Calculated properties

body-centered cubic nickel
functional: DFT (PBEsol)
density: 9.321 g/cm³
mean distance to the nearest neighbour: 2.386 Å
lattice constant a: 2.755 Å
shortest distance from Ni to another atom: 2.386 Å
measured: Ni (Im-3m): a = 2.82 Å (film, 3.5 nm, grazing-angle XRD); Ni (cubic, Fm-3m): density 8.9 g/cm³ (293 K)

tetragonal Hf2InGe (#123)
functional: DFT (PBEsol)
density: 11.73 g/cm³
mean distance to the nearest neighbour: 2.907 Å
lattice constant a: 3.066 Å
lattice constant c: 8.202 Å
mean distance from the Hf site to its 12 nearest neighbours: 3.013 Å

triclinic CoFeTi4S8 (#2)
functional: DFT (r2SCAN)
density: 4.01 g/cm³
energy above competing phases: 11 meV/atom
cohesive energy: 5.03 eV/atom
states at Fermi level: 0.40 per eV per atom

monoclinic Zr4V3CrAs4 (#6)
functional: DFT (PBEsol)
density: 7.54 g/cm³
energy above competing phases: 33 meV/atom
states at Fermi level: 0.58 per eV per atom

monoclinic BeV2O6 (#15)
functional: DFT (r2SCAN)
density: 2.54 g/cm³

Cu(NO3)2 (P-1)
functional: r2SCAN+U+rVV10
density: 2.74 g/cm³
energy above competing phases: 43 meV/atom

LiGaNbN3 (P21)
functional: DFT (r2SCAN)
density: 4.79 g/cm³
energy above competing phases: 82 meV/atom
cohesive energy: 5.10 eV/atom

melt-quenched amorphous Ge-S-Te-Si-Sb (28.7 at.% S, 18.3 at.% Te, 16 at.% Si and 8 at.% Sb, balance Ge)
functional: a learned potential
density: 3.759 g/cm³
number density: 33.355 atoms/nm³
mean coordination: 3.028

orthorhombic NbMo6Cr (#65)
functional: DFT (r2SCAN)
density: 9.697 g/cm³
mean distance to the nearest neighbour: 2.695 Å
lattice constant a: 6.276 Å
lattice constant b: 8.866 Å
lattice constant c: 4.435 Å
mean distance from the Nb site to its 8 nearest neighbours: 2.727 Å

tetragonal Ni4PdZn5 (#123)
functional: DFT (r2SCAN)
remark: elastically unstable
density: 9.22 g/cm³

melt-quenched amorphous hafnium lutetium tantalum lanthanum oxide (Lu/(Hf+Lu+Ta+La) = 0.18, Ta/(Hf+Lu+Ta+La) = 0.09, La/(Hf+Lu+Ta+La) = 0.06)
functional: r2SCAN+rVV10
remark: a learned potential made the glass
density: 9.15 g/cm³

ZrS (P4/nmm)
functional: DFT (r2SCAN)
density: 5.68 g/cm³

orthorhombic SrMg5Ge3 (#62)
functional: DFT (r2SCAN)
density: 3.59 g/cm³
energy above competing phases: 5 meV/atom
cohesive energy: 2.89 eV/atom

monoclinic CdC2N2H10Cl4 (#14)
functional: r2SCAN+D4
density: 2.29 g/cm³
energy above competing phases: 58 meV/atom

Pr(CN2)F (Cmcm)
functional: r2SCAN+rVV10
density: 5.23 g/cm³
energy above competing phases: -26 meV/atom

monoclinic Rh2SnAs (#11)
functional: r2SCAN+rVV10
density: 9.82 g/cm³
energy above competing phases: 33 meV/atom
cohesive energy: 5.11 eV/atom
states at Fermi level: 0.18 per eV per atom

monoclinic NiPdO3 (#15)
functional: r2SCAN+U
remark: elastically unstable
density: 6.29 g/cm³

orthorhombic AlB2N2P (#44)
functional: DFT (PBEsol)
density: 3.323 g/cm³
mean distance to the nearest neighbour: 1.724 Å
lattice constant a: 2.634 Å
lattice constant b: 9.922 Å
lattice constant c: 4.115 Å
mean distance from the P site to its 8 nearest neighbours: 2.421 Å

rhombohedral Ba2PtZn (#160)
functional: r2SCAN+rVV10
density: 6.06 g/cm³

Nb3Zn (Pm-3n)
functional: DFT (r2SCAN)
density: 8.383 g/cm³
mean distance to the nearest neighbour: 2.649 Å
lattice constant a: 5.146 Å
mean distance from Nb to its 14 nearest neighbours: 2.990 Å

WO2 (P63/mmc)
functional: r2SCAN+rVV10
density: 10.60 g/cm³
energy above competing phases: 55 meV/atom
cohesive energy: 6.79 eV/atom
measured: WO2 (P21/c): cohesive energy 6.71 eV per atom (heats of formation); WO2 (monoclinic, P21/c): density 10.8 g/cm³ (298 K)

monoclinic Ba2SrAl2N4 (#14)
functional: DFT (r2SCAN)
density: 5.13 g/cm³
energy above competing phases: 1 meV/atom
cohesive energy: 4.73 eV/atom

orthorhombic AgGaNb2S5 (#29)
functional: r2SCAN+rVV10
density: 5.06 g/cm³
energy above competing phases: 44 meV/atom
cohesive energy: 4.89 eV/atom

thortveitite-type scandium pyrogermanate (#12)
functional: DFT (r2SCAN)
density: 4.19 g/cm³
energy above competing phases: 17 meV/atom
cohesive energy: 5.97 eV/atom

trigonal BiPtTiO6 (#149)
functional: r2SCAN+rVV10
density: 8.25 g/cm³
energy above competing phases: 97 meV/atom
cohesive energy: 5.11 eV/atom
states at Fermi level: 0.34 per eV per atom

monoclinic ZnGe2P2 (#5)
functional: r2SCAN+rVV10
density: 4.46 g/cm³
energy above competing phases: 12 meV/atom
cohesive energy: 3.59 eV/atom

melt-quenched amorphous titanium niobium germanium oxide (Nb/(Ti+Nb+Ge) = 0.17, Ge/(Ti+Nb+Ge) = 0.14)
functional: r2SCAN+rVV10
remark: a learned potential made the glass
density: 4.078 g/cm³
Young's modulus: 101.020 GPa
mean coordination of the cations: 5.381
mean bond length: 1.920 Å
formation energy: -2.988 eV/atom

monoclinic Mg2AlIn3Te8 (#5)
functional: hybrid DFT (HSE06)
density: 4.860 g/cm³
mean distance to the nearest neighbour: 2.719 Å
lattice constant a: 8.862 Å
lattice constant b: 12.57 Å
lattice constant c: 8.836 Å
β of the conventional cell: 90.25 °

HgTe (F-43m)
functional: DFT (r2SCAN)
density: 7.69 g/cm³
energy above competing phases: -197 meV/atom
cohesive energy: 1.56 eV/atom
states at Fermi level: 0.01 per eV per atom
measured: density 8.17 g/cm³, cohesive energy 295 kJ/mol, or 1.53 eV per atom (heats of formation)

CaY2Be2Si2O10 (P21/c)
functional: DFT (r2SCAN)
density: 4.09 g/cm³
energy above competing phases: 26 meV/atom
cohesive energy: 6.65 eV/atom

Sr2Ca (P-3m1)
functional: DFT (r2SCAN)
density: 2.29 g/cm³

a-Si–Ta–O (30.3 at.% Si, 2.6 at.% Ta and 67.1 at.% O)
functional: a learned potential
density: 2.589 g/cm³
number density: 65.000 atoms/nm³
mean coordination of the cations: 4.082